Q: What does PET-OMat-S (machine-learned potential) give for SmCo3B2 in P6/mmm (-1.2% uniaxial strain along [0001])?
A: The cell volume per atom is 11 A^3/atom.
In experiments on unstrained SmCo3B2 (P6/mmm), the volume is 11.29 Å³/atom (diffraction).

Q: What does r2SCAN meta-GGA give for KScO2 in R-3m, No. 166?
A: The cell volume per atom is 14 A^3/atom.

Task: estimate the r2SCAN meta-GGA result for CaLaPtAu in F-43m, No. 216.
Answer: cell volume per atom 24 A^3/atom

Task: estimate the r2SCAN meta-GGA result for Mg2In in P-62m, No. 189.
Answer: cell volume per atom 23 A^3/atom

Q: What does DFT-LDA give for InTe2 in P-3m1, No. 164?
A: The cell volume per atom is 29 A^3/atom.

Q: What does DFT (PBEsol) give for Mo5W in C2/m, No. 12?
A: The cell volume per atom is 15 A^3/atom.

Q: What does DFT (PBEsol) give for LiBa2CuAs2 in P-6m2, No. 187?
A: The cell volume per atom is 25 A^3/atom.

Task: estimate the r2SCAN meta-GGA result for Ti4AlPN2 in P-6m2, No. 187.
Answer: cell volume per atom 13 A^3/atom

Task: estimate the r2SCAN meta-GGA result for BeZn3Te3S in R3m, No. 160.
Answer: cell volume per atom 25 A^3/atom

Task: estimate the PBEsol+D3(BJ) result for YSF in P6_3mc, No. 186.
Answer: cell volume per atom 18 A^3/atom
In experiments on YSF (P63/mmc), the volume is 19.88 Å³/atom (diffraction).

Q: What does r2SCAN meta-GGA give for Hf2Mn3Ir in R-3m (-3% biaxial strain in the (11-20) plane) (remark: not the ground state)?
A: The cell volume per atom is 15 A^3/atom.

Q: What does SCAN+rVV10 give for TlNiGaF6 in P312, No. 149?
A: The cell volume per atom is 16 A^3/atom.

Q: What does DFT (PBEsol) give for Sn5Pb3Si2 in Imm2, No. 44?
A: The cell volume per atom is 33 A^3/atom.

Q: What does DFT-LDA give for HgBrI in Cmc2_1, No. 36 (P = 4 GPa)?
A: The cell volume per atom is 28 A^3/atom.

Task: estimate the PET-OMAD-S (machine-learned potential) result for HfWO5 in C2/m (+0.5% uniaxial strain along [001]).
Answer: cell volume per atom 14 A^3/atom

Q: What does HSE06 hybrid DFT give for CaPbGe2O6 in Fm-3m, No. 225?
A: The cell volume per atom is 11 A^3/atom.

Q: What does r2SCAN meta-GGA give for NaNdP2S6 in P-1, No. 2?
A: The cell volume per atom is 24 A^3/atom.

Q: What does rVV10 give for Ga4TeS3 in P3m1, No. 156?
A: The cell volume per atom is 25 A^3/atom.

Task: estimate the PET-OMat-S (machine-learned potential) result for Cu5In2Sn in I4/mmm, No. 139.
Answer: cell volume per atom 16 A^3/atom

Q: What does HSE12s+SOC give for IrCuAl2 in Cmme, No. 67 (P = 3 GPa)?
A: The cell volume per atom is 13 A^3/atom.

Task: estimate the r2SCAN meta-GGA result for KAlTiGeO6 in C2.
Answer: cell volume per atom 23 A^3/atom

Task: estimate the r2SCAN meta-GGA result for NaPuF4 in P4/mmm, No. 123.
Answer: cell volume per atom 14 A^3/atom

Task: estimate the r2SCAN meta-GGA result for Ca10(PO4)6Te in P-3.
Answer: cell volume per atom 13 A^3/atom

Task: estimate the MS2 result for rhombohedral KNbO3 in R3m.
Answer: cell volume per atom 13 A^3/atom
As measured, KNbO3 (P4mm) has a volume of 12.98 Å³/atom (diffraction).

Q: What does r2SCAN meta-GGA give for CaOs2Al10 in Cmcm, No. 63?
A: The cell volume per atom is 16 A^3/atom.

Task: estimate the r2SCAN meta-GGA result for a disordered solid solution of Ir0.067Ga0.933As in F-43m, No. 216.
Answer: cell volume per atom 23 A^3/atom

Q: What does DFT (PBEsol) give for YCu4Ag in F-43m, No. 216?
A: The cell volume per atom is 14 A^3/atom.

Task: estimate the r2SCAN meta-GGA result for CsAu in P6_3/mmc, No. 194.
Answer: cell volume per atom 40 A^3/atom
As measured, CsAu (Pm-3m) has a volume of 38.60 Å³/atom (293 K, diffraction).

Task: estimate the r2SCAN meta-GGA result for Ag3Al5 in Cm.
Answer: cell volume per atom 16 A^3/atom

Task: estimate the r2SCAN meta-GGA result for Mg17TlAl11 in Cm, No. 8.
Answer: cell volume per atom 20 A^3/atom

Q: What does r2SCAN+rVV10 give for In2Se in P-3m1?
A: The cell volume per atom is 27 A^3/atom.

Q: What does SevenNet-0 (machine-learned potential) give for NaNCO in R3m, No. 160 (-1.2% equibiaxial strain in (0001))?
A: The cell volume per atom is 14 A^3/atom.
In experiments on unstrained NaNCO (R3m), the volume is 13.93 Å³/atom (diffraction).